Calculated properties

Ac$_{2}$LaNa$_{3}$Te$_{6}$ (space group #12) | r2SCAN+rVV10 | d$_{NN}$(La–Te) 3.24 Å | d$_{NN}$(Na–Te) 3.26 Å | d$_{NN}$(Ac–Te) 3.31 Å
K2Mg(H2P2O7)2·2H2O (space group P-1) | r2SCAN | second-order elastic constant C$_{45}$ -0.1 GPa | second-order elastic constant C$_{46}$ 0.2 GPa | second-order elastic constant C$_{56}$ 1.6 GPa
In$_{2}$Au$_{2}$Ac (space group #139) | r2SCAN | Ac-site V$_{zz}$ 21.1 ×10²¹ V/m² | electric field gradient asymmetry η at the actinium nucleus 0.00 | In-site V$_{zz}$ -6.95 ×10²¹ V/m² | electric field gradient asymmetry η at the indium nucleus 0.00 | magnitude of e²qQ/h at the In site 130 MHz | highest In NQR frequency 21.6 MHz
SnCa$_{2}$Ge$_{2}$ (space group #127) | r2SCAN | R(450 nm) 52 % | R(550 nm) 58 % | R(633 nm) 51 % | R(650 nm) 51 %
C$_{31}$H$_{41}$ClCuN$_{5}$O (space group #1) | r2SCAN+rVV10 | calculated band-gap energy 1.83 eV
Ti$_{3}$TeS$_{8}$ (space group #166) | r2SCAN+rVV10 | area-normalized exfoliation energy 17.2 meV/Å² | E$_{exf}$ 62 meV/atom | exfoliation energy relative to a lower-energy bulk stacking 19.4 meV/Å²
Ti$_{4}$Cr$_{2}$Ba$_{2}$O$_{13}$ (space group #12) | r2SCAN+U shifted to the HSE06 gap | static refractive index n(0) 2.12 | high-frequency dielectric constant 4.50 | index of refraction at 589 nm 2.18 | birefringence in the long-wavelength limit 0.119 | refractive-index anisotropy at 589 nm 0.132 | ν$_{d}$ 25
ScMgNi (space group Cmcm), (021) surface, ending in Sc over MgNi | r2SCAN | surface energy per unit area 1.40 J/m2
3R-WSe$_{2}$ | PET-OMat-S+D3(BJ) (machine-learned potential) | lattice thermal conductivity at 300 K, averaged over x, y and z 36.57 W/mK | in-plane (⊥ c) lattice thermal conductivity at 300 K 53.69 W/mK | lattice thermal conductivity parallel to c (300 K) 2.316 W/mK | average lattice thermal conductivity of the isotopically pure crystal at 300 K 39.52 W/mK; vs measured: WSe2 (phase not stated): thermal conductivity 0.05 W/(m K) (along c, record low value, not typical of bulk crystal), thermal conductivity 40 W/(m K) (in the basal plane, 298 K, two-dimensional sample)
SrPtSn (space group Pnma) | r2SCAN | shear modulus G 30.6 GPa | modulus of elasticity in tension 81.2 GPa | Poisson coefficient 0.32 | theoretical density 9.11 g/cm3 | inverse volume compressibility 77.0 GPa | Ranganathan–Ostoja-Starzewski anisotropy index 0.39
AgBiNiF6 (space group P-31c) | r2SCAN+U | mean Ag Bader volume 20.6 Å3 | mean Bi Bader volume 18.4 Å3 | mean Ni Bader volume 8.9 Å3 | mean F Bader volume 14.7 Å3
Y$_{7}$La (space group #225) | r2SCAN | E$_{form}$ 0.07 eV per atom
Zn$_{3}$Ni$_{20}$P$_{6}$ (space group #225) | r2SCAN | CIE L* 77 | a* value 1 | b* value 5 | chroma (C*$_{ab}$) 5
Ge/Zn$_{0.1875}$Mg$_{0.8125}$S$_{0.9375}$Te$_{0.0625}$ on a (110) GaAs substrate | HSE06 with spin–orbit coupling | E$_{v}$(first layer) - E$_{v}$(second layer) 2.423 eV | calculated band gap of the first layer 0.711 eV | calculated band gap of the second layer 3.458 eV
PuBrF$_{6}$ (space group #12) | r2SCAN+rVV10 | mean Pu Bader volume 14.7 Å3 | mean Br Bader volume 32.5 Å3 | mean F Bader volume 14.8 Å3
Cs4Hg3F10 (space group I4/mmm) | r2SCAN | cell volume per atom 20.5 Å^3/atom
Al$_{2}$Ga$_{6}$Mg (space group #15) | r2SCAN | density of states at the Fermi energy 0.28 per eV per atom
orthorhombic HfSi$_{2}$(021)/hexagonal Ru(0001) interface | r2SCAN+rVV10 | separation work 4.45 J/m2 | smallest cross-interface atomic separation 2.24 Å | Φ(film) − Φ(substrate) -0.313 eV
SnCa$_{2}$Cs$_{3}$Cl$_{9}$ (space group #164) | r2SCAN+rVV10 | conduction-band effective mass 0.95 m₀
delta′-SrSiO$_{3}$ | r2SCAN | incompressibility 86 GPa; vs measured: SrSiO3 (Pm-3m): bulk modulus 211 GPa (diamond-anvil cell P-V data)
MnBr2Cl2 (space group C2/c) | r2SCAN+U+rVV10 shifted to the HSE06 gap | direct absorption onset at α = 10 μm⁻¹ 0.99 eV | limiting efficiency of a 0.5-micrometre-thick solar cell based on the direct absorption spectrum 30.0 %
Co$_{3}$Dy$_{2}$Ge$_{5}$ (space group #15) | r2SCAN | bare plasma frequency ω$_{pl}$ 2.40 eV | root-mean-square Fermi velocity 2.79 ×10⁵ m/s | product of electrical resistivity ρ and carrier mean free path λ 26.8 ×10⁻¹⁶ Ω m² | lowest Drude plasma frequency 2.31 eV | Drude plasma energy (maximum over directions) 2.45 eV | ρλ along the most favorable axis 26.1 ×10⁻¹⁶ Ω m²
Ru$_{3}$V$_{3}$Si$_{2}$ (space group #160) | r2SCAN | bare conduction-electron plasma energy E$_{p}$ 1.98 eV | minimum Drude plasma frequency over polarization directions 1.90 eV | energy of the lowest-lying plasmon 20.91 eV | α$_{s}$ (opaque sample) 44 % | T$_{vis}$ of a 10 nm film 12 % | energy width ΔE of the hyperbolic window 0.00 eV
Zr$_{2}$At$_{3}$Cl$_{3}$ (space group #38) | r2SCAN shifted to the HSE06 gap with spin–orbit coupling | direct absorption onset at α = 10 μm⁻¹ 0.83 eV | limiting efficiency of a 0.5-micrometre-thick solar cell based on the direct absorption spectrum 21.7 %
Hf4Zn2Ga5 (space group P2/m) | r2SCAN | E$_{form}$ -0.40 eV per atom
Al$_{5}$P$_{3}$As$_{2}$ (space group #44) | GFN1-xTB (tight binding) | incompressibility 69 GPa
tetragonal Cd1 Hg1 S8 Si2 Tl4 (space group P-42m) | PBEsol (remark: doubtful) | extinction coefficient k at 589 nm 0.465
In$_{2}$Sb$_{2}$Te$_{3}$Se$_{3}$ (space group #6) | rVV10 | highest Γ-point phonon frequency of the simulation cell 174.3 1/cm | energy of mixing ΔE$_{mix}$ (reference states: InSbTe$_{3}$ and InSbSe$_{3}$, both in space group R3m) 13.45 meV/atom
Zn$_{3}$AgPt$_{4}$Ba$_{2}$ (space group #115) | r2SCAN | bare plasma frequency ω$_{pl}$ 3.62 eV | root-mean-square Fermi velocity 7.06 ×10⁵ m/s | product of electrical resistivity ρ and carrier mean free path λ 28.6 ×10⁻¹⁶ Ω m² | lowest Drude plasma frequency 2.76 eV | Drude plasma energy (maximum over directions) 3.98 eV | ρλ along the most favorable axis 24.3 ×10⁻¹⁶ Ω m²
CuAuK$_{2}$Te$_{2}$ (space group #12) | HSE06 | ⟨d⟩ from the K site to its 9 NNs 3.698 Å
CuRb$_{2}$Cl$_{3}$ (space group #62), hole transport | r2SCAN with spin–orbit coupling (remark: The holes are so heavy that they may hop rather than move in bands, which the calculation assumes) | thermopower S with 1e+18 carriers/cm³ at 300 K 758 μV/K | thermopower S with 1e+19 carriers/cm³ at 300 K 560 μV/K | thermopower S with 1e+20 carriers/cm³ at 300 K 361 μV/K | thermopower S with 1e+21 carriers/cm³ at 300 K 158 μV/K
NbCs$_{5}$O$_{4}$F$_{2}$ (space group #38) | r2SCAN+rVV10 | n-type DOS effective mass 0.58 m₀ | conduction-band effective DOS at 300 K 1.1e+19 cm^-3 | gap to the next-higher conduction band 0.88 eV | hole effective mass m$_{h}$* 4.6 m₀ | hole density-of-states effective mass 10 m₀ | effective density of states in the valence band at 300 K 8.4e+20 cm^-3